O3-RhNaO2 by r²SCAN shifted to the HSE06 gap => onset of direct absorption at 1 per μm 3.34 eV, calculated onset above band gap 0.12 eV, onset of direct absorption at 10 per μm 3.92 eV, direct absorption at 589 nm 0.00 per μm, efficiency of an ideal solar cell 0.5 μm thick by direct absorption 1.9 %
tetragonal indium tin telluride (InSn3Te4) (P4/mmm), 119Sn Mössbauer spectrum by r²SCAN+rVV10 => mean isomer shift against CaSnO3 or SnO2 3.45 mm/s
SrCaSn (Pnma), interstitial Sn by r²SCAN with HSE06 band edges => transition level above valence band (+2/+1) 0.02 eV, transition level below conduction band (+2/+1) 0.65 eV, transition level above valence band (+1/0) 0.40 eV, transition level below conduction band (+1/0) 0.27 eV, transition level above valence band (0/-1) 0.58 eV, transition level below conduction band (0/-1) 0.09 eV
monoclinic Ca-In-Ga compound CaIn6Ga2 (C2/m) by r²SCAN => colour CIELAB (L*) 93, colour CIELAB (a*) 0.00, colour CIELAB (b*) 1, colour CIELAB (C*) 1
hexagonal Sc-Co-In compound Sc6CoIn2 (P-62m) by r²SCAN => magnetisation 0.17 T, spin polarisation at Fermi level 79 %
tetragonal ordered In0.5Al0.5Sb(001) slab (P-4m2), top layer a half layer of In, then Sb, from the bulk band edges by HSE06 => surface ionization energy 4.67 eV
C7H13N3O3 (P21) by r²SCAN+rVV10 => energy of formation -0.42 eV per atom
monoclinic indium aluminum sulfide (In3Al13S21) (Cm) by r²SCAN shifted to the HSE06 gap => refractive index at long wavelengths 2.22, electronic permittivity 4.93, refractive index at 589 nm 2.31, birefringence at long wavelengths 0.013, birefringence at 589 nm 0.015, Abbe number 18
non-crystalline Se-Ge-As (25 at.% Ge and 10 at.% As, balance Se) by r²SCAN+rVV10 (remark: a learned potential made the glass) => density 4.17 g/cm³
orthorhombic terbium erbium silver selenide (TbErAg2Se4) (Cmm2), H(i) by r²SCAN with HSE06 band edges (remark: further charges may be stable; 4f levels left out) => transition level above valence band (+1/-1) 1.05 eV, transition level below conduction band (+1/-1) 0.77 eV
orthorhombic mercury zinc sulfide (Hg2ZnS3) (Cmc21), (010)-oriented surface, 10.5 Å thick film by r²SCAN => surface energy 0.29 J/m²
ZnGa3Sb4 (I-42m) by r²SCAN+rVV10 => reflectance (450 nm) 36 %, reflectance (550 nm) 35 %, reflectance (633 nm) 34 %, reflectance (650 nm) 32 %
beta-Ga2O3 (C2/m), F(O)-H(i) associate by HSE06 (remark: shallow levels aren't counted) => highest stable charge 2 e, lowest stable charge 0 e
triclinic potassium zinc tungsten oxide (K4ZnW3O12) (P-1) by r²SCAN => elastic constant (C45) -1.4 GPa, elastic constant (C46) 1.4 GPa, elastic constant (C56) 1.4 GPa
cubic tungsten silicide (WSi) (P213) by LAK => calculated band gap 0.00 eV
HfTi2Zn (P4/mmm) by GAM => lowest optical phonon at the zone centre (negative if imaginary) 123.3 cm⁻¹
cubic ordered Mg0.25Cd0.75O (P-43m), Al(Mg), under the most favorable growth conditions for the defect by r²SCAN with HSE06 band edges (remark: Its formation energy is below zero at every Fermi level, so either the crystal takes up this defect in bulk, or a competing phase that would limit it isn't listed) => formation energy with Fermi level at valence band top (charge +1) -2.68 eV, formation energy with Fermi level at valence band top (charge 0) -0.89 eV
Ru4NiPd3P4 (P-43m) by PBEsol => bulk modulus 237 GPa
orthorhombic strontium europium niobium oxide (SrEuNb4O12) (Amm2) by HSE06 => calculated band gap 0.37 eV
Nb4NiSi (P4/mcc) by r²SCAN => phonon energy below which half of the resistivity at 77 K lies 16 meV
Cd2Zn3Se3Te2 (R3m) by HSE06 => calculated smallest direct gap 0.927 eV, hole mass (harmonic mean over directions) 0.319 m_e
cubic Li9NS3 (Pm-3m) by r²SCAN => strongest infrared line 451 cm-1, strongest infrared line's intensity 2655 km/mol, total infrared intensity 5655 km/mol, highest polar longitudinal frequency 559 cm-1
tetragonal ordered CuGa0.5Al0.5Te2 (I-4), temperature: 600 K by r²SCAN+rVV10 => lattice thermal conductivity (a) 5.3 W/(m K), lattice thermal conductivity (b) 5.3 W/(m K), lattice thermal conductivity (c) 5.2 W/(m K)
β-Zn2P2O7 (C2/m), In(Zn), under the most favorable growth conditions for the defect by r²SCAN with HSE06 band edges => formation energy with Fermi level at valence band top (charge +1) -2.97 eV, formation energy with Fermi level at valence band top (charge 0) 1.89 eV, formation energy with Fermi level at valence band top (charge -1) 6.36 eV
BaGaAl (P-6m2) by r²SCAN => bulk modulus 40 GPa
SrCaRh4 (F-43m) by r²SCAN => unscreened plasma energy of free electrons 4.58 eV, lowest plasmon 9.67 eV, plasmonic quality −ε1/ε2 at 633 nm 0.77, sunlight absorbed by an opaque piece 31 %, daylight through a 10 nm film 26 %, mean interband ε2 from 800 to 2500 nm 52
orthorhombic strontium zinc sulfide (Sr2ZnS3) (Pnma), S(Zn) by HSE06 => transition level above valence band (+2/0) 0.73 eV, transition level below conduction band (+2/0) 2.65 eV, transition level above valence band (0/-2) 1.58 eV, transition level below conduction band (0/-2) 1.80 eV
orthorhombic KIO3 (Pmn21) by PBEsol => volume 17.1 Å³ per atom [measured: KIO3 (P1): volume = 17.76 Å³/atom (diffraction)]
A15 PtCr3 by MACE-MPA-0 (machine-learned potential) => lowest optical phonon at the zone centre (negative if imaginary) 60.03 cm⁻¹
hexagonal scandium gallium telluride (Sc6GaTe2) (P-62m) by r²SCAN => log moment slope with log volume 2.26, hydrostatic bulk modulus 73.2 GPa
hexagonal barium bismuth antimonide (Ba10Bi3Sb3) (P-62m) by r²SCAN+rVV10 => mean Bader charge (Ba) 1.17 e, mean Bader charge (Bi) -1.83 e, mean Bader charge (Sb) -1.89 e
tetragonal silver bismuth molybdenum oxide (AgBiMo4O14) (I4) by r²SCAN => energy of formation -1.84 eV per atom